Simulation summary

When the magnesium lanthanum bismuth oxide Mg2LaBiO6 (No. 148) is calculated with DFT (r2SCAN), the E_form is -2.35 eV per atom.
We ran r²SCANh on Al3ErN4O3SiSr (No. 186) and found that its E_form is -2.36 eV per atom.
We ran DFT (r2SCAN) on Na3O3Sb (No. 217) and found that its E_form is -1.70 eV per atom.
When Cs2SrMnI2Br4 (I4/mmm) is calculated with r²SCAN+rVV10, the E_form is -2.01 eV per atom.
We ran DFT (r2SCAN) on the strontium iridium oxide SrIrO4 (No. 88) and found that its E_form is -1.47 eV per atom.
When the Nb-Co-Ni-Cu compound Nb4Co3Ni3Cu2 (No. 6) is calculated with hybrid DFT (HSE06), the E_form is 0.20 eV per atom.
When the barium tantalum niobium oxide Ba3TaNbO8 (No. 160) is calculated with MACE-MPA-0 (machine-learned potential), the E_form is -3.06 eV per atom.
When the Ag-Ni-In compound AgNiIn2 (No. 187) is calculated with DFT (PBEsol), the E_form is 0.05 eV per atom.
We ran r²SCAN+U on AsFeO5Zn (No. 19) and found that its E_form is -1.56 eV per atom.
When the bismuth copper oxide BiCuO2 (No. 166) is calculated with r²SCAN+U, the E_form is -0.96 eV per atom.
We ran hybrid DFT (HSE06) on Ti2Nb2In (C2/m) (remark: doubtful: it includes the strain energy of another functional's geometry) and found that its E_form is -0.05 eV per atom.
We ran optB88-vdW on the magnesium mercury cadmium selenide MgHgCd2Se4 (No. 17) (periodic 2/2 multilayer) (remark: doubtful: it includes the strain energy of another functional's geometry) and found that its E_form is -0.66 eV per atom.
We ran r²SCAN+rVV10 on Sr4MgSiTe2Se (P63/mmc) and found that its E_form is -1.56 eV per atom.
We ran r²SCAN+U+rVV10 on the potassium mercury manganese chloride KHg2MnCl8 (No. 2) and found that its E_form is -1.16 eV per atom.
We ran DFT (r2SCAN) on Sr2TaP2 (Ibam) (no spin) and found that its E_form is -0.92 eV per atom.
When SrLaMnTaO6 (Pc) is calculated with hybrid DFT (HSE06), the E_form is -3.03 eV per atom.
We ran AM05 on distrontium diphosphate (No. 12) and found that its E_form is -2.78 eV per atom.
We ran r²SCAN+U on the sodium barium vanadium fluoride NaBaVF6 (No. 149) and found that its E_form is -3.51 eV per atom.
When EuKSe4Si (No. 11) is calculated with r²SCAN+rVV10, the E_form is -1.31 eV per atom.
We ran DFT (r2SCAN) on Sc7S (Cmcm) and found that its E_form is -0.47 eV per atom.
When AcAuSi (P63/mmc) is calculated with DFT (r2SCAN), the E_form is -0.90 eV per atom.
We ran r²SCAN+rVV10 on ordered InSb0.75P0.25 (No. 215) and found that its E_form is -0.20 eV per atom.
We ran rev-vdW-DF2 on C2HgN2Se2 (No. 64) and found that its E_form is 0.63 eV per atom.
We ran DFT (r2SCAN) on the Sr-Cu-In compound SrCuIn5 (No. 8) and found that its E_form is -0.31 eV per atom.
When GeLiS3Sc (No. 11) is calculated with r²SCAN+rVV10, the E_form is -1.42 eV per atom.
We ran DFT-LDA on Mg2O5Te (No. 63) (remark: doubtful: it includes the strain energy of another functional's geometry) and found that its E_form is -2.26 eV per atom.
We ran DFT (r2SCAN) on Ag2CdO4Si (No. 82) and found that its E_form is -1.46 eV per atom.
We ran DFT-LDA on the barium palladium silicide BaPdSi (No. 198) (remark: doubtful: it includes the strain energy of another functional's geometry) and found that its E_form is -0.76 eV per atom.
We ran DFT (r2SCAN) on ZrIrSi (Pnma) and found that its E_form is -1.20 eV per atom.
When the francium gold chloride Fr2AuCl5 (No. 107) is calculated with r²SCAN+rVV10, the E_form is -1.43 eV per atom.
When potassium monoferrite (No. 61) is calculated with PBE0, the E_form is -1.79 eV per atom. When KFeO2 (Pbca) is measured, the formation enthalpy is -691 kJ/mol (298 K, thermochemical tables).
When FNb2O7Sb (No. 65) is calculated with DFT (PBEsol), the E_form is -2.41 eV per atom.